DFT results

r²SCAN+U gives monoclinic Sr2VO(PO4)2 (Cc) a volume per atom of 12 Å³ per atom.

DFT (r2SCAN) gives ErZnAsO (P4/nmm) (at 300 K) an ω at 50% κph accumulation of 60 cm^-1 and an ω at 90% κph accumulation of 389 cm^-1.

DFT (PBEsol) predicts that orthorhombic B3PAsSb (Imm2) (P = 6 GPa) has a softest optical mode frequency at q = 0 (negative if unstable) of 137.2 cm^-1, a directionally averaged lattice thermal conductivity κL at 300 K of 213.6 W/m·K and an average lattice thermal conductivity of the isotopically pure crystal at 300 K of 254.6 W/m·K.

r²SCAN+rVV10 predicts that tetragonal Cs2SnBr5Cl (I4mm) has a main component Vzz of the EFG tensor at Cl of 16.6 ×10²¹ V/m², a chlorine electric field gradient (EFG) asymmetry parameter of 0.00, a magnitude of CQ(Cl) of 32.8 MHz and a position of the highest-frequency peak in the chlorine NQR spectrum of 16.4 MHz.

DFT (r2SCAN) predicts that cubic Mg8Pt4B (Fd-3m) has an electron occupation of the 5d subshell per platinum atom of 9.3, a centre of gravity of the occupied Pt 5d states with respect to the Fermi energy of -3.75 eV, an electron occupation of the 2p subshell per boron atom of 2.9 and a centre of gravity of the occupied B 2p states with respect to the Fermi energy of -4.79 eV.

DFT (r2SCAN) predicts that monoclinic BaY2Si3O10 (P21/m) has a highest infrared-active longitudinal optical mode frequency of 1084 cm^-1.

r²SCAN with HSE06 band edges gives an O dopant on a P site (OP) in hexagonal gallium monophosphide (in the growth environment that most promotes this defect) an E_f(q = +1, EF = E_VBM) of 1.17 eV, an E_f(q = 0, EF = E_VBM) of 2.33 eV, an E_f(q = -1, EF = E_VBM) of 3.61 eV, an E_f(q = -2, EF = E_VBM) of 6.13 eV and an E_f(q = -3, EF = E_VBM) of 8.44 eV.

DFT (r2SCAN) predicts that cubic ZrNi4Sb (F-43m) has a volume per atom of 14 Å³ per atom.

DFT (r2SCAN) gives orthorhombic Sc2TaFe2 (Cmmm) a mean density of states in a window of roughly ±0.2 eV centred on EF of 0.519 states/eV per atom.

hybrid DFT (HSE06) gives the (110) surface plane of orthorhombic ZrTa3Ga2 (Fmm2) (d_slab = 4.5 Å) an E_vac − EF of 4.0 eV.

r²SCAN+rVV10 predicts that monoclinic La4SiPTe2 (P2/m) has an energy width ΔE of the hyperbolic window of 0.00 eV and an average interband contribution to Im(ε) in the 800–2500 nm range of 3.6.

r²SCAN+U gives monoclinic Fe3Sb(PO4)4 (Pm) an elastic constant C46 of 0.3 GPa.

PET-OMAD-S (machine-learned potential) gives pyrargyrite (silver orthothioantimonite) (R3c) a volume per atom of 21 Å³ per atom. Experimentally, it has a volume of 21.91 Å³/atom (diffraction).

DFT (r2SCAN) predicts that tetragonal Co4NiIn5 (P4/mmm) (remark: metallic, and in good metals electrons carry most of the heat) has a Pugh's ductility index (B/G) of 1.85, a longitudinal sound velocity of 4.55 km/s, a shear sound velocity of 2.55 km/s, an average speed of sound of 2.84 km/s, a Debye temperature θD of 341 K and a lower limit of lattice thermal conductivity of 0.88 W/m·K.

SevenNet-0 (machine-learned potential) gives tetragonal BaLa2PdO5 (P4/mbm) (remark: without LO-TO splitting) a top zone-centre optical mode of 610 cm^-1.

DFT (r2SCAN) gives hexagonal Ba2Zn6Sn3 (P-62m) an energy width ΔE of the hyperbolic window of 0.07 eV and an average interband contribution to Im(ε) in the 800–2500 nm range of 19.

rVV10 predicts that a La dopant on an Y site (LaY) (site 2 of 2) in hexagonal yttrium indate (P63cm) (1 out of 6) (remark: doubtful: it includes the strain energy of another functional's geometry) has a substitution energy E_sub of 0.3 eV.

DFT-LDA predicts that tetragonal MgCdSc8Zr2 (I4/mmm) has a mean density of states in a window of roughly ±0.4 eV centred on EF of 1.470 states/eV per atom.

hybrid DFT (HSE06) gives trigonal Mg2Si2C2O3 (P-3m1) a theoretical band-gap energy of 3.1 eV.

r²SCAN+D3(BJ) gives ZrPtS3Te (P3m1) (+0.5% biaxial strain in the (0001) plane) a cell parameter a of 3.737 angstrom, a c lattice constant of 11.40 angstrom, a theoretical density of 6.142 g cm⁻³, an avg. NN distance rNN of 2.546 angstrom, a shortest Pt–neighbor distance in the first coordination shell of 2.473 angstrom and a longest Pt–neighbour distance in the first coordination sphere of 2.602 angstrom.

DFT (r2SCAN) predicts that tetragonal Ni2AuCuIn8 (P422) (remark: doubtful) has a shear modulus (VRH average) of 12.49 GPa, an aggregate Young's modulus Y (VRH) of 35.70 GPa, a second-order elastic constant C44 of 2.30 GPa and a polycrystalline Poisson's ratio ν (Hill average) of 0.429.

DFT (r2SCAN) gives hexagonal Nd3NiAlS7 (P63) an Al–S nearest-neighbor distance of 2.22 angstrom, a Ni–S nearest-neighbor distance of 2.44 angstrom and a Nd–S nearest-neighbor distance of 2.84 angstrom.

DFT (PBEsol) gives orthorhombic TiAuB (Cmcm) (at the lattice parameters of TiCuB) a softest optical mode frequency at q = 0 (negative if unstable) of 166.8 cm^-1.

r²SCAN+D3(BJ)-ATM predicts that tetragonal CuIn4AlTe8 (P-42m) has a volume per atom of 34 Å³ per atom.

MACE-MPA-0 (machine-learned potential) predicts that monoclinic MgAgInSn (Cm) has a softest optical mode frequency at q = 0 (negative if unstable) of 71.38 cm^-1.

r²SCAN+U predicts that monoclinic Li2FeV(PO4)2 (P21/m) has an electron effective mass for density of states calculations of 10 m_e, a Nc at 300 K of 8.5e+20 per cm³, an energy distance to the next-lowest conduction band with the same spin orientation of 0.09 eV, a valence-band hole effective mass of 26 m_e, a hole DOS effective mass of 15 m_e and an effective density of states in the valence band at 300 K of 1.5e+21 per cm³.

DFT (r2SCAN) predicts that orthorhombic Mg2Au8Sn (Immm) has a formation energy per atom of -0.3 eV per atom.

hybrid DFT (HSE06) gives ScMn3S4 (Pm-3m) (remark: not the ground state; doubtful: it includes the strain energy of another functional's geometry) an enthalpy of mixing ΔH_mix from the Fm-3m end members ScS and MnS of 2.673 meV atom⁻¹.

r²SCAN+rVV10 gives In2SiTe (I-42d) (at 600 K) a size of cubic forces relative to harmonic forces in per cent for classical thermal motion of 27, a four-phonon percentage of the total scattering rate of heat-carrying phonons of 31 and a percent of lattice heat conduction due to interband phonon tunneling of 4.

r²SCAN+rVV10 gives CdBeSe2 (P-4m2) a hole effective mass in the lightest direction of 0.58 m_e, an effective hole mass mh* along the direction of largest mass of 0.73 m_e, an absolute VBM offset between spin channels of 0.00 eV and a vertical energy spacing from the valence band edge to the next band below of 0.00 eV.

hybrid DFT (HSE06) gives monoclinic Ba2Cu(OH)6 (barium hexahydroxocuprate(II)) (P21/c) a theoretical direct gap Eg^dir of 4.38 eV.

PET-OMAD-S (machine-learned potential) gives triclinic Mg2AsP7 (P1) (-3% uniaxial strain parallel to [001]) a volume per atom of 19 Å³ per atom.